Simulation summary

| formula | space group | system | functional | result | expt. |
|---|---|---|---|---|---|
| LaNiO2 | P4/mmm | -2.4% biaxial strain in the (001) plane | PBEsol+DMFT | linear specific heat coefficient γ 16.340 mJ/(mol K²) | - |
| Zr₂Fe | C2/m, monoclinic | - | r2SCAN | E_hull 119 meV/atom; cohesive energy (E_coh) 5.33 eV per atom; DOS(EF) 0.77 per eV per atom; unenhanced Sommerfeld coefficient γ 5.46 mJ/(mol K²); crystallographic density Dx 6.87 g/cc | - |
| MgS₂ | Pa-3, cubic | - | r2SCAN | phonon entropy at 50 K 3.3 J/(mol K); phonon entropy at 100 K 16.8 J/(mol K); phonon entropy at 200 K 48.3 J/(mol K); phonon entropy at 298 K 72.9 J/(mol K); phonon entropy at 600 K 121.5 J/(mol K); phonon entropy at 1000 K 158.7 J/(mol K) | - |
| CoCuAl2 | Imm2 | - | PBEsol+DMFT | linear specific heat coefficient γ 4.432 mJ/(mol K²) | - |
| rock-salt InP | - | - | r2SCAN | phonon entropy at 50 K 9.4 J/(mol K); phonon entropy at 100 K 28.0 J/(mol K); phonon entropy at 200 K 56.2 J/(mol K); phonon entropy at 298 K 74.8 J/(mol K); phonon entropy at 600 K 108.8 J/(mol K); phonon entropy at 1000 K 134.2 J/(mol K) | InP (F-43m): standard entropy = 59.8 J/(mol K) (298 K) |
| NaTiS₂ | P-3m1, trigonal | - | PBEsol+DMFT | linear specific heat coefficient γ 9.008 mJ/(mol K²) | - |
| RhZn | Pm-3m | - | r2SCAN, harmonic, at constant volume | lattice specific heat at 298 K in the harmonic approximation (r2SCAN) 47.0 J/(mol K) | - |
| Ca₈Rh | Fm-3m, cubic | - | r2SCAN | E_hull 8 meV/atom; cohesive energy (E_coh) 2.59 eV per atom; DOS(EF) 0.86 per eV per atom; unenhanced Sommerfeld coefficient γ 18.18 mJ/(mol K²); crystallographic density Dx 2.00 g/cc | - |
| Ba₃GeO₅ | P4/ncc, tetragonal | - | r2SCAN | constant-volume heat capacity at 50 K 61.2 J/(mol K); constant-volume heat capacity at 100 K 116.1 J/(mol K); constant-volume heat capacity at 200 K 166.5 J/(mol K); constant-volume heat capacity at 298 K 189.9 J/(mol K); constant-volume heat capacity at 600 K 213.3 J/(mol K); constant-volume heat capacity at 1000 K 220.5 J/(mol K) | - |
| La₅Ir₂ | C2/c, monoclinic | - | r2SCAN | E_hull 0.0 meV/atom; cohesive energy (E_coh) 5.45 eV per atom; DOS(EF) 1.02 per eV per atom; unenhanced Sommerfeld coefficient γ 16.87 mJ/(mol K²); crystallographic density Dx 8.36 g/cc; DFT+SOC formation energy -0.596 eV per atom | - |
| CrB-type YSi | - | - | r2SCAN | V(300 K) 21.96 Å^3/atom; mass density at room temperature 4.42 g/cc; static-lattice bulk modulus 93 GPa; B(0 K) 91 GPa; B(300 K) 90 GPa; heat capacity at constant pressure (T = 300 K) 47.0 J/(mol K) | density = 4.53 g/cm³ (X-ray) |
| TaNiRhZn | I-4m2, tetragonal | - | r2SCAN | E_hull 33 meV/atom; cohesive energy (E_coh) 5.31 eV per atom; DOS(EF) 0.16 per eV per atom; unenhanced Sommerfeld coefficient γ 1.48 mJ/(mol K²); crystallographic density Dx 12.39 g/cc; DFT+SOC formation energy -0.437 eV per atom | - |
| LaTiAs | P4/nmm | - | r2SCAN | E_hull 140 meV/atom; cohesive energy (E_coh) 4.91 eV per atom; DOS(EF) 0.48 per eV per atom; unenhanced Sommerfeld coefficient γ 3.42 mJ/(mol K²); crystallographic density Dx 6.29 g/cc | - |
| Cu2ZnSnS4 | P-42m | - | r2SCAN | constant-volume heat capacity at 50 K 56.0 J/(mol K); constant-volume heat capacity at 100 K 110.4 J/(mol K); constant-volume heat capacity at 200 K 164.8 J/(mol K); constant-volume heat capacity at 298 K 181.6 J/(mol K); constant-volume heat capacity at 600 K 195.2 J/(mol K); constant-volume heat capacity at 1000 K 197.6 J/(mol K) | Cu2ZnSnS4 (I-4): heat capacity = 190 J/(mol K) (polycrystal, 295 K, relaxation calorimetry) |
| Pt2Ni8Ga | C2/m | (110) surface, 3.5 Å film | PBEsol+DMFT | linear specific heat coefficient γ 217.8 mJ/(mol K²) | - |
| FeAlSi₂ | Cmcm, orthorhombic | - | r2SCAN | E_hull 66 meV/atom; cohesive energy (E_coh) 4.56 eV per atom; DOS(EF) 0.37 per eV per atom; unenhanced Sommerfeld coefficient γ 3.44 mJ/(mol K²); crystallographic density Dx 4.50 g/cc | - |
| NiMn₂Ti₃(PO₄)₆ | R3, rhombohedral | - | r2SCAN+U | constant-volume heat capacity at 50 K 83 J/(mol K); constant-volume heat capacity at 100 K 234 J/(mol K); constant-volume heat capacity at 200 K 454 J/(mol K); constant-volume heat capacity at 298 K 587 J/(mol K); constant-volume heat capacity at 600 K 778 J/(mol K); constant-volume heat capacity at 1000 K 846 J/(mol K) | - |
| Sn2(SO4)3 | R-3 | - | r2SCAN+rVV10 | constant-volume heat capacity at 50 K 63 J/(mol K); constant-volume heat capacity at 100 K 131 J/(mol K); constant-volume heat capacity at 200 K 218 J/(mol K); constant-volume heat capacity at 298 K 274 J/(mol K); constant-volume heat capacity at 600 K 362 J/(mol K); constant-volume heat capacity at 1000 K 398 J/(mol K) | - |
| Nb2CoB2 | P4/mbm | - | r2SCAN | E_hull 17 meV/atom; cohesive energy (E_coh) 6.66 eV per atom; DOS(EF) 0.31 per eV per atom; unenhanced Sommerfeld coefficient γ 3.60 mJ/(mol K²); crystallographic density Dx 7.81 g/cc | - |
| NbS | P-6m2 | +1.5% uniaxial strain along [1-100], other dimensions held | PBEsol+DMFT | linear specific heat coefficient γ 3.824 mJ/(mol K²) | - |
| Sr₂GeO₄ | Fddd, orthorhombic | - | r2SCAN | constant-volume heat capacity at 50 K 29.4 J/(mol K); constant-volume heat capacity at 100 K 70.7 J/(mol K); constant-volume heat capacity at 200 K 116.9 J/(mol K); constant-volume heat capacity at 298 K 139.3 J/(mol K); constant-volume heat capacity at 600 K 163.1 J/(mol K); constant-volume heat capacity at 1000 K 170.1 J/(mol K) | - |
| BaCaGe₃ | Cmcm, orthorhombic | - | r2SCAN | E_hull 59 meV/atom; cohesive energy (E_coh) 3.77 eV per atom; DOS(EF) 0.37 per eV per atom; unenhanced Sommerfeld coefficient γ 4.40 mJ/(mol K²); crystallographic density Dx 4.80 g/cc | - |
| Y4RhIn | F-43m | - | r2SCAN | E_hull 0.0 meV/atom; cohesive energy (E_coh) 4.66 eV per atom; DOS(EF) 0.54 per eV per atom; unenhanced Sommerfeld coefficient γ 7.62 mJ/(mol K²); crystallographic density Dx 5.95 g/cc | - |
| Ho₆Ni₂Ga | Immm, orthorhombic | - | r2SCAN | E_hull 2 meV/atom; DOS(EF) 0.80 per eV per atom; unenhanced Sommerfeld coefficient γ 17.01 mJ/(mol K²); crystallographic density Dx 9.14 g/cc | - |
| AgPtAsO₆ | P-31c, trigonal | - | r2SCAN | phonon entropy at 50 K 12.6 J/(mol K); phonon entropy at 100 K 42.3 J/(mol K); phonon entropy at 200 K 108.0 J/(mol K); phonon entropy at 298 K 166.5 J/(mol K); phonon entropy at 600 K 298.8 J/(mol K); phonon entropy at 1000 K 407.7 J/(mol K) | - |
| Na₆CdSn₂ | C2/m, monoclinic | - | r2SCAN | E_hull 2 meV/atom; cohesive energy (E_coh) 1.80 eV per atom; DOS(EF) 0.05 per eV per atom; unenhanced Sommerfeld coefficient γ 0.99 mJ/(mol K²); crystallographic density Dx 3.09 g/cc; DFT+SOC formation energy -0.237 eV per atom | - |
| V₃CuN | Pm-3m, cubic | with the lattice vectors of Co₃CuN | PBEsol+DMFT | linear specific heat coefficient γ 15.500 mJ/(mol K²) | - |
| ScCoFeGe₂ | I-4m2, tetragonal | (100) facet, 3.9 Å thick film | PBEsol+DMFT | linear specific heat coefficient γ 46.590 mJ/(mol K²) | - |
| Hf4CoAg | P4/mmm | - | PBEsol+DMFT | linear specific heat coefficient γ 15.984 mJ/(mol K²) | - |
| Cr₄TiSe₈ | P-3m1, trigonal | - | r2SCAN | E_hull 46 meV/atom; cohesive energy (E_coh) 3.88 eV per atom; DOS(EF) 0.15 per eV per atom; unenhanced Sommerfeld coefficient γ 4.4 mJ/(mol K²); crystallographic density Dx 5.45 g/cc | - |
| Li₃Al₂ | R-3m, rhombohedral | - | r2SCAN, quasi-harmonic to first order, at constant pressure, with the electrons' part, if any | CP (r²SCAN, T = 300 K) 112.0 J/(mol K) | - |
| HfSnO₄ | Pmn2₁, orthorhombic | - | r2SCAN | lowest q = 0 optical phonon frequency ν_opt (minus sign if imaginary) 89.62 cm-1; average linear CTE at room temperature 8.587 ppm/K; Grüneisen constant γ at room temperature 1.738; Cp(300 K) 113.40 J/(mol K); entropy (298.15 K) 109.80 J/(mol K) | - |